We ran HSE06 hybrid DFT on TiIn<sub>2</sub>Br<sub>2</sub>I<sub>4</sub> (C2/m) and found that its calculated energy gap is 1.60 eV. We ran r2SCAN meta-GGA on KBBr<sub>3</sub> (P2<sub>1</sub>/c) and found that its calculated energy gap is 4.90 eV. We ran r2SCAN meta-GGA on CeP<sub>5</sub> (P2<sub>1</sub>/m) and found that its calculated energy gap is 0.09 eV. We ran HSE06 hybrid DFT on a statistically disordered mixed crystal of Sc<sub>0.5</sub>Bi<sub>0.5</sub>VO<sub>4</sub> (I4<sub>1</sub>/amd) and found that its calculated energy gap is 3.89 eV. When LiI (P-3m1) is calculated with HSE06+D3, the calculated energy gap is 5.22 eV. When LiI (Fm-3m) is measured, the band gap is 6.4 eV. When Al<sub>5</sub>Co<sub>4</sub>Si (C2/m) is calculated with r2SCAN meta-GGA, the calculated energy gap is 0.00 eV. When Ni<sub>7</sub>Mo (P-6m2) is calculated with r2SCAN meta-GGA, the calculated energy gap is 0.00 eV. When Ba3IrN3 (P63/m) is calculated with r2SCAN meta-GGA, the calculated energy gap is 0.00 eV. We ran r2SCAN meta-GGA on Ca<sub>3</sub>BCNCl<sub>2</sub> (Pnma) and found that its calculated energy gap is 2.44 eV. When Sc<sub>3</sub>KCs<sub>2</sub>F<sub>12</sub> (R-3m) is calculated with HSE06 hybrid DFT, the calculated energy gap is 8.84 eV. When Ru<sub>5</sub>NiCo<sub>2</sub>Ge<sub>2</sub>Si<sub>6</sub> (P1) is calculated with DFT (PBEsol), the calculated energy gap is 0.00 eV. We ran r²SCAN+rVV10 on Rb<sub>5</sub>ClF<sub>4</sub> (C2/m) and found that its calculated energy gap is 5.62 eV.